Simulation summary

When MgPtGa$_4$ [Cmcm] is calculated with DFT (r2SCAN), the elastic constant (C44) is 29.5 GPa, the elastic constant (C55) is 50.5 GPa and the elastic constant (C66) is 22.3 GPa.
We ran r2SCAN+rVV10 on TlGeCl$_2$F [P2$_1$/m] and found that its electrons per atom (filled shells, Ge 4p) is 1.2, its band centre from the valence band top (filled shells, Ge 4p) is -3.08 eV, its electrons per atom (filled shells, Cl 3p) is 5.4, its band centre from the valence band top (filled shells, Cl 3p) is -2.42 eV, its electrons per atom (filled shells, F 2p) is 5.6 and its band centre from the valence band top (filled shells, F 2p) is -4.05 eV.
When the (001) surface of Tb2BiO2 [I4/mmm] (ending in half a plane of Bi over Tb) is calculated with DFT (r2SCAN), the tensile surface stress averaged over directions is -0.1 N/m.
When Sr5NpN5 [C2] is calculated with DFT (r2SCAN), the electron density of states mass is 2.4 m_e, the effective density of conduction states at 300 K is 9.1e+19 per cm³, the distance to the next conduction band of its spin is 0.24 eV, the hole mass is 3.8 m_e, the hole density of states mass is 7.1 m_e and the effective density of valence states at 300 K is 4.7e+20 per cm³.
We ran DFT (r2SCAN) on MoMn$_2$Ir [Imm2] and found that its sizes of spin moments (with spin-orbit coupling, Mo) is 0.86 μB, its sizes of spin moments (with spin-orbit coupling, Mn) is 3.40 μB and its sizes of spin moments (with spin-orbit coupling, Ir) is 0.14 μB.
We ran DFT (r2SCAN) on double perovskite Sr$_2$InTaO$_6$ (evaluated at temperature T = 600 K) and found that its cubic forces at classical thermal displacements percent of harmonic is 21, its four phonon percent of heat carrying phonons scattering is 16 and its tunnelling percent of conductivity is 30.
We ran DFT (r2SCAN) on RbRhS2 [R-3m] and found that its electron density of states mass is 1.6 m_e, its effective density of conduction states at 300 K is 5e+19 per cm³, its distance to the next conduction band is 0.83 eV, its hole mass is 1.3 m_e, its hole density of states mass is 4.9 m_e and its effective density of valence states at 300 K is 2.8e+20 per cm³.
We ran DFT (r2SCAN) on CuAgIn [Ima2] and found that its unscreened plasma energy of free electrons is 6.06 eV, its least unscreened plasma energy over polarisations is 4.91 eV, its lowest plasmon is 10.62 eV, its plasmonic quality −ε1/ε2 at 633 nm is 0.87, its sunlight absorbed by an opaque piece is 25 % and its daylight through a 10 nm film is 17 %.
When NdRhIn$_5$ [P4/mmm] is calculated with DFT (r2SCAN), the shear modulus is 42.0 GPa, the Young's modulus is 107 GPa, the Poisson ratio is 0.27, the density is 8.30 g/cm³, the hydrostatic bulk modulus is 76.7 GPa and the universal anisotropy index is 0.06.
When Li4SeO5 [C2/c] is calculated with DFT (r2SCAN), the bulk over shear modulus is 1.73, the longitudinal sound speed is 6.41 km/s, the transverse sound speed is 3.66 km/s, the mean sound speed is 4.07 km/s, the Debye temperature is 570 K and the minimum lattice thermal conductivity is 1.7 W/(m K).
When LiNbO3 (R3c) is measured, the band gap is 4.0 eV (approximate). When lithium metaniobate [R3m] is calculated with r2SCAN+SOC, the r2SCAN gap with the coupling is 3.22 eV.
We ran DFT (r2SCAN) on La$_{12}$Ni$_6$Ga [Im$\bar{3}$] and found that its volume is 27.6 Å³/atom.
We ran r2SCAN+U on NaMn$_3$V$_4$O$_{12}$ [C2/m] and found that its volume is 9.9 Å³/atom.
When Rb$_8$Tl$_{11}$ [R$\bar{3}$c] is calculated with DFT (r2SCAN), the net spin moment (with spin-orbit coupling) is 0.01 μB per formula unit.
We ran DFT (r2SCAN) on DyIrGe [Pnma] and found that its unscreened plasma energy of free electrons is 2.79 eV, its least unscreened plasma energy over polarisations is 2.31 eV, its lowest plasmon is 17.45 eV, its sunlight absorbed by an opaque piece is 53 %, its daylight through a 10 nm film is 31 % and its width of hyperbolic range is 0.00 eV.
When SrVN$_2$(001) [P2$_1$/c] (Sr termination above N) is calculated with DFT (r2SCAN), the work function is 2.58 eV.
When Ti$_7$NbS$_8$ [P$\bar{6}$m2] is calculated with PET-MAD-S 1.6 (machine-learned potential), the bulk modulus is 124 GPa.
When HfSi2 (Cmcm) is measured, the plasma energy is 1.5 eV (Drude parameters from optical data collated by Nava et al.). We ran r2SCAN, from the Fermi surface on C49 hafnium disilicide [Cmcm] and found that its mean plasma frequency is 3.92 eV.
When Sc$_2$S$_2$Se [R$\bar{3}$m] is calculated with DFT (LDA), the lowest optical phonon at the zone centre (negative if imaginary) is 88.03 cm⁻¹.
We ran r2SCAN+rVV10 on Ba$_2$PdBi$_3$ [Pmm2] and found that its colour CIELAB (L*) is 73, its colour CIELAB (a*) is 0.00, its colour CIELAB (b*) is 1 and its colour CIELAB (C*) is 1.
We ran DFT (r2SCAN) on TiW$_4$ [R$\bar{3}$m] (in the TiTa$_4$ lattice) and found that its density of states within about 0.2 eV of the Fermi level is 0.596 states/eV per atom.
When C12H21NO [P21] is calculated with r2SCAN+rVV10, the elastic constant (C11) is 15.1 GPa, the elastic constant (C12) is 11.0 GPa, the elastic constant (C13) is 6.0 GPa, the elastic constant (C22) is 27.9 GPa, the elastic constant (C23) is 9.2 GPa and the elastic constant (C33) is 17.4 GPa.
When holes in Pd$_3$TlH [Pm$\bar{3}$m] is calculated with r2SCAN+SOC (remark: The undoped crystal's own electrons and holes change the coefficient by 10 μV/K or more up to 10²¹ per cm³ at 300 K, up to 10²¹ at 600 K and up to 10²¹ at 900 K, and the second set's often at heavier doping and lower temperature too. Those values hang on the overlap, and on giving electrons and holes the same relaxation time. r2SCAN can close a real gap. HSE06 gives these bands no gap), the Seebeck coefficient at 300 K (doping 1e+18 per cm³) is 9 μV/K, the Seebeck coefficient at 300 K (doping 1e+19 per cm³) is 9 μV/K, the Seebeck coefficient at 300 K (doping 1e+20 per cm³) is 9 μV/K and the Seebeck coefficient at 300 K (doping 1e+21 per cm³) is 9 μV/K.
We ran DFT (r2SCAN) on ZrPtZn2 [Cmcm] and found that its plasma frequency is 4.00 eV, its rms Fermi velocity is 4.20 ×10⁵ m/s, its resistivity times mean free path is 14.2 ×10⁻¹⁶ Ω m², its lowest plasma frequency is 3.73 eV, its highest plasma frequency is 4.23 eV and its resistivity times mean free path along best axis is 12.4 ×10⁻¹⁶ Ω m².
When Y$_2$Zn$_2$Ga [C2/m] is calculated with DFT (r2SCAN), the reflectance (450 nm) is 43 %, the reflectance (550 nm) is 49 %, the reflectance (633 nm) is 55 % and the reflectance (650 nm) is 56 %.
When β-krypton(II) fluoride [P4$_2$/mnm] is calculated with HSE06+BSE, the binding energy of the lowest direct exciton is 4.533 eV and the energy of the lowest bright exciton is 4.258 eV.
When Hf$_6$RuBi$_2$ [P$\bar{6}$2m] is calculated with DFT (r2SCAN), the states at Fermi level with spin-orbit coupling is 0.62 per eV per atom.
In experiments on NpSb (Fm-3m), the ordered moment is 2.5 μB (for Np, by neutron diffraction, on a polycrystal). We ran r2SCAN+rVV10 on rock-salt neptunium monoantimonide and found that its site moments (Np) is 3.78 μB and its site moments (Sb) is -0.12 μB.
When NiHfAsO$_6$ [P4$_2$nm] is calculated with r2SCAN+U, the electrons per atom (filled shells, As 4p) is 1.1, the band centre from the valence band top (filled shells, As 4p) is -5.96 eV, the electrons per atom (filled shells, O 2p) is 4.9 and the band centre from the valence band top (filled shells, O 2p) is -3.03 eV.
We ran r2SCAN+rVV10 on MgGaAt$_5$ [C2/m] and found that its volume is 40.8 Å³/atom.
We ran DFT (r2SCAN) on Ca$_2$ScHfAs$_4$ [P2/m] and found that its states at Fermi level with spin-orbit coupling is 0.28 per eV per atom.
We ran DFT (r2SCAN) on α-samarium sesquisulfide (evaluated at temperature T = 600 K) and found that its frequency below which heat is carried (50%) is 51 cm-1 and its frequency below which heat is carried (90%) is 129 cm-1.